We ran r2SCAN meta-GGA on ordered LiSn0.5Ge0.5S2 (Cm) and found that its binding energy of a hydrogen-like acceptor is 74.9 meV, its orbital radius of a hydrogen-like acceptor is 5.6 Å, its binding energy of a hydrogen-like donor is 33.4 meV, its orbital radius of a hydrogen-like donor is 11.6 Å and its static permittivity that screens a point charge is 18.7.
We ran r2SCAN meta-GGA on Sc2NiPtC (P4/mmm) and found that its volume is 14.9 Å³ per atom.
We ran r2SCAN meta-GGA on Ce2Th3PaP6 (C2/m) and found that its sizes of spin moments (with spin-orbit coupling, Ce) is 0.84 μB.
We ran r2SCAN meta-GGA on HfNbCoSi2 (C2/m) and found that its resistivity times mean free path along worst axis is 30.2 ×10⁻¹⁶ Ω m².
We ran r²SCAN+rVV10 on Ni(IO3)2·2H2O (Pbca) and found that its energy above hull is 0.0 meV/atom, its cohesive energy is 3.44 eV/atom, its density is 4.18 g/cm³ and its formation energy with spin-orbit coupling is -0.772 eV/atom. Measurements on it find a density of 4.01 g/cm³ (β, 298 K, pycnometry in toluene) and a formation enthalpy of -263.9 kcal/mol for Ni(IO3)2(H2O)2 (β, 298 K).
When the BaZnBr4 (001) surface (Pnna) is calculated with r2SCAN meta-GGA, the surface ionization energy is 7.38 eV.
We ran derived from AMSET without the carriers' screening of phonons (r²SCAN's bands fitted to HSE06's, with spin-orbit coupling), and from the phonons' Boltzmann equation (r²SCAN) on stannite Cu2ZnSiTe4 (I-42m) (temperature: 300) and found that its peak figure of merit with electrons at 600 K for the lattice scaled from 300 K is 0.31.
We ran r²SCAN+rVV10 on C13H11FO4 (P-1) and found that its electron mass (at 7° from [1−10]) is 4.0 m_e and its electron mass (at 9° from [110]) is 20 m_e.
When La5Ge3 (P63/mcm) is calculated with r2SCAN meta-GGA, the formation energy is -0.82 eV per atom.
When electrons in rhombohedral LaGaO3 (R-3c) is calculated with HSE06 + spin-orbit coupling, the highest power factor over relaxation time (300 K) is 3.0 ×10¹⁰ W/(m K² s), the highest power factor over relaxation time (600 K) is 13 ×10¹⁰ W/(m K² s) and the highest power factor over relaxation time (900 K) is 31 ×10¹⁰ W/(m K² s).
We ran r²SCAN+rVV10 on K2SiF6 (111) grown on Rb2Se (111) and found that its work of separation is 0.49 J/m², its shortest distance across is 2.92 Å and its interface dipole is -0.13 eV.
We ran r2SCAN meta-GGA on Dy3GaO6 (Cmc2_1) and found that its mean on site force constant (Dy) is 249 N/m, its mean on site force constant (Ga) is 366 N/m and its mean on site force constant (O) is 194 N/m.
When ordered Ba0.8Ca0.2Te (I4/mmm) is calculated with HSE06 hybrid DFT, the volume is 41.7 Å³ per atom.
When Ti2CoPt (P2/m) is calculated with r2SCAN meta-GGA, the plasma frequency is 2.83 eV, the rms Fermi velocity is 2.71 ×10⁵ m/s, the resistivity times mean free path is 18.6 ×10⁻¹⁶ Ω m², the lowest plasma frequency is 1.86 eV, the highest plasma frequency is 3.80 eV and the resistivity times mean free path along best axis is 11.4 ×10⁻¹⁶ Ω m².
We ran r²SCAN+U on LiCrV2O7 (C2) and found that its quadrupole coupling size (Cr) is 5.17 MHz, its highest NQR line (Cr) is 2.60 MHz, its field gradient Vzz (V) is 4.53 ×10²¹ V/m², its field gradient's asymmetry (V) is 0.73, its quadrupole coupling size (V) is 5.70 MHz and its highest NQR line (V) is 1.15 MHz.
We ran QSGW with the vertex on Si3TeS2 (P3m1) and found that its band gap by QSGW with the vertex is 0.11 eV and its least direct gap by QSGW with the vertex is 0.12 eV.
When the 119Sn Mössbauer spectrum of CrHfSnO6 (P-31c) is calculated with r2SCAN meta-GGA, the isomer shift against CaSnO3 or SnO2 (Sn) is 0.06 mm/s, the quadrupole splitting (Sn) is 0.00 mm/s, the field gradient Vzz (Sn) is 0.048 ×10²¹ V/m² and the field gradient's asymmetry (Sn) is 0.00.
We ran r2SCAN meta-GGA on Ca11Mn2N10 (Cm) and found that its elastic constant (C11) is 124 GPa, its elastic constant (C12) is 27.5 GPa, its elastic constant (C13) is 33.3 GPa, its elastic constant (C22) is 111 GPa, its elastic constant (C23) is 37.7 GPa and its elastic constant (C33) is 124 GPa.
When cubic CdS (100) on CdSnAs2 (100), coincidence cell 3 is calculated with r²SCAN+rVV10 with dielectric-dependent hybrid r²SCAN band edges (remark: not checked against measurements), the valence offset (film less substrate) is -1.91 eV and the conduction offset (film less substrate) is 0.51 eV.
We ran r²SCAN+rVV10 on MnAs (10-10) grown on Mg (0001) and found that its work of separation is 1.39 J/m², its shortest distance across is 2.52 Å and its contact potential is 1.05 eV.
When Sc2NiAu (Fm-3m) is calculated with r2SCAN meta-GGA, the absorption of a small sphere in water (400 to 700 nm) is 23 μm²/μm³ and the absorption of a small sphere in water (700 to 1350 nm) is 11 μm²/μm³.
When Ti2FeCoSb2 (P-4m2) is calculated with r2SCAN meta-GGA, the plasma frequency is 1.78 eV, the rms Fermi velocity is 2.51 ×10⁵ m/s, the resistivity times mean free path is 42.8 ×10⁻¹⁶ Ω m², the lowest plasma frequency is 0.21 eV, the highest plasma frequency is 2.17 eV and the resistivity times mean free path along best axis is 28.7 ×10⁻¹⁶ Ω m².
When Th2CuAgAs2O2 (P-4m2) is calculated with DFT (PBEsol), the density of states within about 0.4 eV of the Fermi level is 0.047 states/eV per atom.
We ran r2SCAN meta-GGA on ordered Ba0.5Sr0.5RhSn (P4mm) and found that its permittivity at 633 nm (ε1) is -2.8 and its permittivity at 633 nm (ε2) is 13.
When Sr6V9O2S22 (P-1) is calculated with r2SCAN meta-GGA, the electron density of states mass is 6.7 m_e, the effective density of conduction states at 300 K is 4.3e+20 per cm³, the distance to the next conduction band of its spin is 0.00 eV, the distance to the conduction bottom of the other spin is 0.41 eV, the hole mass is 12 m_e and the hole density of states mass is 3.9 m_e.
When Pd6AlSn (P4/mmm) is calculated with r2SCAN meta-GGA, the unscreened plasma energy of free electrons is 4.16 eV, the least unscreened plasma energy over polarisations is 4.08 eV, the plasmonic quality −ε1/ε2 at 633 nm is 0.11, the sunlight absorbed by an opaque piece is 38 %, the daylight through a 10 nm film is 15 % and the width of hyperbolic range is 0.00 eV.
We ran r2SCAN meta-GGA on Li2Ca4PNSe2 (I4/mmm) and found that its electron effective mass is 0.32 electron masses.
When Sr26ScO27 (Fm-3m) is calculated with r2SCAN meta-GGA, the density is 5.03 g/cm³, the energy above competing phases is 25 meV/atom, the cohesive energy is 5.33 eV/atom and the states at Fermi level is 0.10 per eV per atom.
When Mg2Ag3Al (Cmmm) is calculated with r2SCAN meta-GGA, the volume is 17.3 Å³ per atom.
We ran HSE06 hybrid DFT on Cs3TlFe2Cl8 (C2) and found that its calculated band gap is 3.80 eV.
When L12 Pd3Pb is calculated with DFT (PBEsol), the volume is 16.4 Å³ per atom. Measurements on it find a volume of 16.16 Å³/atom (diffraction).
When ScZnGe2 (I4/mmm) is calculated with r2SCAN meta-GGA, the bulk modulus is 87 GPa.